{"compound": "AlIn5P4As2", "space_group": "Pm", "system": "substitutional Sn on the Al site (Sn_Al), substituted fraction x = 1/4", "method": "HSE06", "calculated largest gap near E_F [eV]": 1.073, "calculated highest occupied to lowest unoccupied eigenvalue gap [eV]": 0.000}
{"compound": "sodium orthoplumbate (Na4PbO4)", "space_group": "P-1", "method": "r2SCAN", "specific heat c_v at 298 K [J g⁻¹ K⁻¹]": 0.533}
{"compound": "Ga2Pd4YLa", "space_group": "P-6m2", "method": "r2SCAN", "ħω_p (intraband, unscreened) [eV]": 4.80, "minimum unscreened plasma energy over polarizations [eV]": 3.23, "lowest plasmon energy ħω_pl [eV]": 12.20, "quasi-static Q_LSPR (−ε_1/ε_2) at 633 nm": 0.78, "solar absorptance α_s (opaque) [%]": 38, "fraction of daylight transmitted by a 10-nm-thick film [%]": 52}
{"compound": "C8H11Cl3CuN4O3", "space_group": "P-1", "method": "r2SCAN+rVV10", "heat of formation [eV per atom]": -0.43}
{"compound": "RuMnCa2O6", "space_group": "P21/m", "method": "r2SCAN+U", "heat of formation [eV per atom]": -2.37}
{"compound": "CuSrTeO6", "space_group": "P312", "method": "r2SCAN shifted to the HSE06 gap", "calculated absorption onset relative to the band gap [eV]": 0.11, "direct absorption onset at α = 10 μm⁻¹ [eV]": 1.78, "direct-transition absorption coefficient α(589 nm) [per μm]": 0.00, "theoretical maximum power conversion efficiency of a 0.5 μm thick solar cell from direct absorption [%]": 20.9}
{"compound": "rhombohedral BiFeO3", "space_group": "R3c", "system": "+2% biaxial strain in the (10-10) plane", "method": "DSH", "calculated energy gap [eV]": 4.47}
{"compound": "Mo2Ru3Co3", "space_group": "P-6m2", "system": "neutral Mo vacancy (site 1 of 2), 24-atom cell, from the pure elements", "method": "SevenNet-0 (machine-learned potential)", "defect formation energy [eV]": 2.41}
{"compound": "IrSc2Ge2", "space_group": "P4/mbm", "method": "r2SCAN", "λ_dip (reflectance) [nm]": 510, "dip reflectance [%]": 41}
{"compound": "BiCs2Sb2", "space_group": "Fmmm", "method": "r2SCAN+rVV10", "E above hull [meV/atom]": 30, "cohesive energy [eV per atom]": 2.41, "ρ_calc [g/cm^3]": 5.02, "formation energy with SOC [eV per atom]": -0.481}
{"compound": "PbBaPCl", "space_group": "R3m", "method": "optB88-vdW", "electron effective mass [mₑ]": 0.30}
{"compound": "GaCo2Ta2Sb", "space_group": "Pmc21", "method": "r2SCAN+rVV10", "remark": "the magnetic order is undecided", "magnetization M [μB per atom]": 0.32}
{"compound": "Janus SnSeS", "space_group": "P3m1", "system": "interstitial H atom (H_i), in the growth environment that most promotes this defect", "method": "r2SCAN+rVV10 with HSE06 band edges", "remark": "further charges may be stable", "energy of defect formation with the Fermi level at the gap centre [eV]": 0.68}
{"compound": "Ti3Sr2BaO9", "space_group": "P-3m1", "system": "+2.4% biaxial (0001) strain at constant perpendicular cell length", "method": "r2SCAN", "calculated min. direct gap [eV]": 2.289}
{"compound": "La2WO6", "space_group": "P31c", "experiment": "La2WO6 (Pmn21): volume 15.04 Å³/atom (298 K, diffraction)", "method": "r2SCANh", "mean atomic volume [Å³ per atom]": 13.2}
{"compound": "Mn2Ta", "space_group": "P63/mmc", "method": "r2SCAN0", "spin moment of tantalum [μ_B]": 0.46, "spin moment of manganese [μ_B]": 4.16}
{"compound": "Sr2Ca(BO3)2", "space_group": "C2/m", "system": "holes", "method": "r2SCAN + SOC", "Seebeck coefficient at 900 K and a carrier concentration of 1e+18 cm⁻³ [uV/K]": 768, "Seebeck coefficient at 900 K and a carrier concentration of 1e+19 cm⁻³ [uV/K]": 569, "Seebeck coefficient at 900 K and a carrier concentration of 1e+20 cm⁻³ [uV/K]": 372, "Seebeck coefficient at 900 K and a carrier concentration of 1e+21 cm⁻³ [uV/K]": 182}
{"compound": "NiRh", "space_group": "C2/m", "method": "r2SCAN", "bare plasma frequency ω_pl [eV]": 5.87, "rms Fermi velocity ⟨v_F²⟩^(1/2) [×10⁵ m/s]": 3.65, "resistivity–mean free path product (ρλ) [×10⁻¹⁶ Ω m²]": 5.91, "plasma frequency along the direction where it is lowest [eV]": 4.85, "maximum plasma frequency [eV]": 6.85, "best-axis ρλ [×10⁻¹⁶ Ω m²]": 4.54}
{"compound": "AlGa2InAs4", "space_group": "C2/m", "method": "HSE06", "average DOS within approximately ±0.2 eV of the Fermi level [states/eV per atom]": 0.299}
{"compound": "Zn3Pd", "space_group": "Pmmn", "method": "r2SCAN", "calculated energy gap [eV]": 0.00}
{"compound": "Sc8AsSe3S4", "space_group": "R-3m", "method": "r2SCAN", "ħω_p (intraband, unscreened) [eV]": 3.74, "minimum unscreened plasma energy over polarizations [eV]": 3.15, "lowest plasmon energy ħω_pl [eV]": 19.00, "quasi-static Q_LSPR (−ε_1/ε_2) at 633 nm": 0.71, "solar absorptance α_s (opaque) [%]": 46, "fraction of daylight transmitted by a 10-nm-thick film [%]": 68}
{"compound": "SnCu4Ti", "space_group": "F-43m", "method": "r2SCAN", "reflectivity (450 nm) [%]": 61, "reflectivity (550 nm) [%]": 63, "reflectivity (633 nm) [%]": 70, "reflectivity (650 nm) [%]": 71}
{"compound": "CoLa2Ba", "space_group": "R-3m", "method": "r2SCAN", "mean atomic volume [Å³ per atom]": 37.7}
{"compound": "MnHgLi2Cl6", "space_group": "R3", "method": "r2SCAN+U", "energy offset ΔE to the next same-spin valence band [eV]": 0.08}
{"compound": "InGaP2 (001) [zincblende (100)]/Ba2NF (10-14) heterointerface", "method": "r2SCAN+rVV10 with HSE06 band edges", "valence band offset E_v(film) − E_v(substrate) [eV]": -0.43, "conduction band offset E_c(film) − E_c(substrate) [eV]": -0.49}
{"compound": "Cu4Si", "space_group": "I4/m", "method": "HSE06", "softest optical mode frequency at q = 0 (negative if unstable) [cm-1]": 118.3}
{"compound": "Ba8SrAg2", "space_group": "C2/m", "method": "r2SCAN", "magnetization M [μB per atom]": 0.14}
{"compound": "Ir (001) deposited on ZnWO4 (010) (wolframite structure)", "method": "r2SCAN+rVV10", "equilibrium interfacial distance d_0 [angstrom]": 2.01}
{"compound": "AuLaSb", "space_group": "P3m1", "method": "r2SCAN+rVV10", "number of 5d electrons per lanthanum atom in filled states": 2.2, "barycentre of the filled part of the La 5d band referenced to the Fermi energy [eV]": -2.57, "number of 4f electrons per lanthanum atom in filled states": 0.2, "barycentre of the filled part of the La 4f band referenced to the Fermi energy [eV]": -2.20, "number of 5d electrons per gold atom in filled states": 9.6, "barycentre of the filled part of the Au 5d band referenced to the Fermi energy [eV]": -5.27}
{"compound": "Ir5VTi4", "space_group": "Pmmm", "method": "r2SCAN", "heat of formation [eV per atom]": -0.86}
{"compound": "Re3C", "space_group": "P-6m2", "method": "PET-OMAD-S (machine-learned potential)", "mean atomic volume [Å³ per atom]": 12.2}
{"compound": "BiS2", "space_group": "C2/m", "method": "r2SCAN+rVV10", "smallest sulfur–sulfur separation d_min [angstrom]": 2.06, "shortest Bi–S bond length [angstrom]": 2.62}